Calculated properties

- LaMg3Ni2 (C2/m): r2SCAN plasma frequency ωp 3.53 eV, root-mean-square Fermi velocity 4.33 ×10⁵ m/s, ρ0λ product 18.1 ×10⁻¹⁶ Ω m², ħω_p,min 3.14 eV, ħω_p (max) 4.11 eV, best-axis ρλ 13.8 ×10⁻¹⁶ Ω m²
- MgAl₂Si₂ (No. 164): r²SCAN, Reuss's bound at 300 K Reuss bulk modulus KR at 300 K (r2SCAN) 64.3 GPa
- Na₃InP₂ (No. 14): r2SCAN volume 21.9 Å^3/atom [expt.: volume = 22.15 Å³/atom (diffraction)]
- SrNi4Zn8 (I4/mmm): r2SCAN ε2^inter(0.5 eV) 60, ε2^inter(0.75 eV) 32, ε2^inter(1 eV) 24, ε2^inter(1.25 eV) 21, ε2^inter(1.5 eV) 15, ε2^inter(2 eV) 17
- C₈H₁₈Cl₆N₁₀P₆ (No. 2): r²SCAN+rVV10 conduction-band effective mass 2.80 m₀
- Ca₂Pd₄AgSb₃ (No. 115), antimony-121 Mössbauer spectra: r2SCAN average Mössbauer isomer shift (IS) referenced to InSb 1.43 mm/s
- GdAlH₆ (No. 166): SevenNet-l3i5 (machine-learned potential) bulk modulus K 68 GPa
- VCoGa (No. 194): r2SCAN electronic density of states at the Fermi level N(EF) 0.60 per eV per atom
- InCrF₃ (No. 12): r²SCAN+U+rVV10 band gap pressure coefficient -137 meV/GPa, theoretical V(dE_g/dV) 3.50 eV, log-log slope of magnetic moment versus volume 0.04, inverse volume compressibility 25.6 GPa
- K4Al3Si3O12 (P-43n): r2SCAN electron count per formula unit in the interstitial region 0.49
- BaZnF4 (Pnma): r²SCAN + spin-orbit coupling spin splitting of the valence band 0.00 meV, valence-band linear Rashba/Dresselhaus spin-splitting coefficient 0.00 eV Å, spin splitting ΔCB 0.00 meV, spin-splitting parameter α of the conduction band 0.00 eV Å
- hexagonal Nb₃Te₄(10-10) deposited on η′-Cu₆Sn₅(001): r²SCAN+rVV10 interface separation energy 1.28 J/m², minimum interfacial distance 2.56 Å, contact potential difference -0.82 eV
- Cd₄ZnS₅ (No. 160): r2SCAN maximum polar-mode LO frequency ωLO 330 1/cm
- K3Fe2O4 (Fdd2): r²SCAN+U VBM offset between the two spin channels 1.28 eV, E_CBM(opposite spin) − E_CBM 0.06 eV
- Ba4P2O (Cmce), (010) surface: r2SCAN surface ionization potential (IP) 2.79 eV
- Re₅Al (No. 65): PBEsol theoretical density 18.26 g/cc, average nearest-neighbor distance ⟨dNN⟩ 2.665 Å, cell parameter a 3.986 Å, unit-cell edge length b 10.90 Å, lattice parameter c 4.012 Å, average distance from the Al site to its 12 nearest neighbors 2.752 Å
- La₂Pd₆Si₃ (No. 189): r2SCAN lanthanum 5d occupation number per atom 2.1, EF-referenced center of mass of the occupied La 5d partial DOS -2.69 eV, lanthanum 4f occupation number per atom 0.2, EF-referenced center of mass of the occupied La 4f partial DOS -2.18 eV, palladium 4d occupation number per atom 9.3, EF-referenced center of mass of the occupied Pd 4d partial DOS -3.30 eV
- AgGaTeSe (Cc), Mg on Ga's site, in the growth that favours it most: r²SCAN+rVV10 with HSE06 band edges defect formation enthalpy with the Fermi energy at midgap 0.63 eV
- barium nonahydridorhenate (No. 63): r2SCAN band gap pressure coefficient -46.3 meV/GPa, theoretical V(dE_g/dV) 1.52 eV, theoretical V(∂Eg^dir/∂V) 1.52 eV, inverse volume compressibility 32.9 GPa [expt.: BaReH9 (P63/mmc): bulk modulus = 23.9 GPa (powder, X-ray diffraction in a diamond anvil cell to 33 GPa)]
- BaSr2Au9 (R-3m): r2SCAN electronic density of states at the Fermi level N(EF) 0.42 per eV per atom
- Li₃Sc(BO₃)₂ (No. 14): r2SCAN volume 9.6 Å^3/atom [expt.: volume = 9.69 Å³/atom (293 K, diffraction)]
- BiScCr₂O₆ (No. 146): r²SCAN+U electron density-of-states effective mass 4.1 m₀, Nc at 300 K 2.1e+20 cm^-3, spacing of the two lowest conduction bands in the spin channel of the CBM 0.16 eV, effective mass of holes 4.7 m₀, hole density-of-states effective mass 4.1 m₀, Nv at 300 K 2.1e+20 cm^-3
- titanium monoboride (No. 62): r2SCAN Ti RMS displacement per axis at 0 K 0.037 Å, B RMS displacement per axis at 0 K 0.054 Å
- Zn₇HgSe₇Te (No. 156): PBEsol volume 23.9 Å^3/atom